First-principles data

BaCdTe2 (space group I-4m2) was studied in DFT-r2SCAN, where its calculated E_g^dir equals 1.545 eV.
Within DFT-HSE06, GaAl2PSb2(010) (space group Cm) (thickness t = 8.4 Å) is found to have a calculated E_g^dir of 1.643 eV.
Within B1WC, ZrS3 (space group P21/m) (ε_biax = -3.6% in the (001) plane) is found to have a calculated E_g^dir of 1.577 eV. Experimentally, unstrained ZrS3 (ZrSe3 type, P21/m) has a smallest direct gap of 2.57 eV (single crystal, E perpendicular to b, optical absorption).
CdIn2Te2Se2 (space group C2) was studied in HSE12, where its calculated E_g^dir equals 1.797 eV.
Within DFT-HSE06, CsLaO2 (space group R-3m) is found to have a calculated E_g^dir of 3.988 eV.
Within DFT-HSE06, the (11-20) surface of Sc2GeTe (space group R3m) (5.9 Å film) (remark: doubtful) is found to have a calculated E_g^dir of 0.486 eV.
Within DFT-PBEsol, Y3GaO6 (space group Cmc21) (external pressure of 10 GPa) is found to have a calculated E_g^dir of 4.064 eV. Experiment gives Y3GaO6 (Cmc21) at ambient pressure a band gap of 5.49 eV (powder, UV-visible absorption).
GeSi2 (space group I-4m2) (-1% biaxial strain in the (001) plane) was studied in DFT-PBEsol, where its calculated E_g^dir equals 0.542 eV.